| formula | symmetry | case | functional | cell volume per atom [Å³/atom] | experiment |
|---|---|---|---|---|---|
| Si3H(NH2)NCl7 | P1 | - | r²SCAN+D4 | 22 | - |
| ThCo2Zn2 | I4/mmm | - | r2SCAN | 17 | - |
| Ba2Mg17 | R-3m | - | PBE | 27 | - |
| Na2ZnBr4 | Pmn2_1 | - | r²SCAN+rVV10 | 29 | Na2ZnBr4 (Pnma): volume = 29.81 Å³/atom (diffraction) |
| TaNbS2Cl6 | Cc | - | r²SCAN+rVV10 | 24 | - |
| CaGeCl4 | C2 | - | vdW-DF-cx | 27 | - |
| In2GaSb3 | P3m1 | +3% biaxial strain in the (0001) plane | PBEsol | 34 | - |
| Cs3Te4Cl2 | Cmmm | spin-paired calculation | r²SCAN+rVV10 | 37 | - |
| YFeF6 | R-3 | - | r²SCAN+U | 16 | - |
| ordered In0.5Ga0.5As | Cm | Cm chemical order, 56% hetero-pairs | PET-OMat-S+D3(BJ) (machine-learned potential) | 26 | - |
| ordered Ba0.5Ca0.5Se | R-3m | - | r²SCAN+rVV10 | 31 | - |
| Li2MgB4 | R-3m | - | r2SCAN | 11 | - |
| α-aluminium hydride | - | biaxial ε_∥ = -1%, (10-10) plane | PBE | 9 | unstrained AlH3 (Pnnm): volume = 9.52 Å³/atom (293 K, diffraction) |
| KIO3 | R-3 | - | r2SCAN | 19 | KIO3 (P1): volume = 17.76 Å³/atom (diffraction) |
| W3Re | P4_2/mmc | - | PBE | 16 | - |
| Li2(HF2)F | R-3m | - | PBE | 9 | - |